Calculations on KSr3Mg4Rh2 in Pm with DFT-r2SCAN yield a magnetic moment of 0.03 μB/atom. Calculations on GaAlF4 in F-43m with DFT-PBE yield a magnetic moment of 0.00 μB/atom. Calculations on NbAsO4 in C2/c with DFT-r2SCAN yield a magnetic moment of 0.00 μB/atom. Calculations on CsAgO in I4/mmm with DFT-r2SCAN yield a magnetic moment of 0.00 μB/atom. Calculations on dipotassium pentafluoroaluminate (K2AlF5) in P4/mmm with r2SCAN0 yield a magnetic moment of 0.00 μB/atom. With DFT-PBEsol, we obtain for Ca2YOF5 in Imm2 a magnetic moment of 0.00 μB/atom. With r2SCAN+rVV10, we obtain for potassium hexafluorochromate(IV) (K2CrF6) in I4/mmm (remark: the magnetic order is undecided) a magnetic moment of 0.22 μB/atom. In the lab, Ca2FeMoO6 (monoclinic double perovskite, P21/c) shows a saturation moment per atom of 0.37 μB (ceramic, SQUID magnetometry). With DFT-r2SCAN, we obtain for Ca2FeMoO6 in R3 a magnetic moment of 0.40 μB/atom. With DFT-r2SCAN, we obtain for ThPo2O6 in Immm a magnetic moment of 0.00 μB/atom. With r2SCAN+U, we obtain for K2CuFeF6 in I4/mmm (remark: the magnetic order is undecided) a magnetic moment of 0.00 μB/atom. With DFT-PBEsol, we obtain for PtIrO4 in Cmmm a magnetic moment of 0.00 μB/atom. With DFT-r2SCAN, we obtain for HfVCSi in P4/mmm (at the lattice parameters of HfZrCSi) a magnetic moment of 0.26 μB/atom. Calculations on MgGa2 in Fd-3m with DFT-r2SCAN yield a magnetic moment of 0.00 μB/atom. Calculations on EuBe2As2 in P-3m1 with DFT-r2SCAN yield a magnetic moment of 1.40 μB/atom. With r2SCAN+rVV10, we obtain for RbLiCu2Cl4 in I222 a magnetic moment of 0.00 μB/atom. With DFT-PBE, we obtain for Zr2GeO6 in P-1 a magnetic moment of 0.00 μB/atom.